With r2SCAN+rVV10, we obtain for Sn2AgTe3 (Immm) (uniaxially strained by +1% along [010]) a computed band gap of 0.00 eV.

Calculations on NiCu2Tl2F6 (C2/m) with r2SCAN+U yield a nearest neighbours (Cu–F) of 1.89 Å, a nearest neighbours (Ni–F) of 2.01 Å and a nearest neighbours (Tl–F) of 2.74 Å.

Calculations on CaEu2Po3 (P-3m1) with r2SCAN+rVV10 yield a site moments (Eu) of 6.93 μB.

With r2SCAN meta-GGA, we obtain for Fe2C (Pbcn) a net moment of 1.31 μB/atom. In the lab, Fe2C (ε) shows a saturation moment per atom of 1.15 μB.

Calculations on CoBaTe3 (P21/m) with r2SCAN meta-GGA yield a net moment of 0.00 μB/atom.

Calculations on AlCuTe2 (Pm) (P = 1.5 GPa) with r2SCAN+D3(BJ)-ATM+SOC yield a computed band gap of 0.72 eV. Measurements on AlCuTe2 (I-42d) at ambient pressure find a band gap of 2.06 eV.

Calculations on amorphous Ge44Se44Te12 with r2SCAN+rVV10 (remark: a learned potential made the glass) yield a density of 4.80 g/cm³.

Calculations on MgSr2P2 (Cmc21) with r2SCAN and r2SCAN+rVV10 yield a highest polar longitudinal frequency of 375 cm-1.

Calculations on Al3Cr (I4/mmm) with r2SCAN meta-GGA yield a net moment of 0.00 μB/atom.

Calculations on SnInTe (R-3m) with optB86b-vdW yield a volume of 36.3 Å³/atom.

With r2SCAN meta-GGA, we obtain for Pd6MgSc (P4/mmm) a resistivity from phonons at 300 K (in the basal plane) of 14.79 μΩ cm, a resistivity from phonons at 300 K (along c) of 16.30 μΩ cm, an electron-phonon coupling constant λ of 0.339 and an electrons' mean free path at 300 K of 9.279 nm.

With r2SCAN meta-GGA, we obtain for Mn4PbSr7Sb4O24 (I-4) a volume of 12.5 Å³/atom.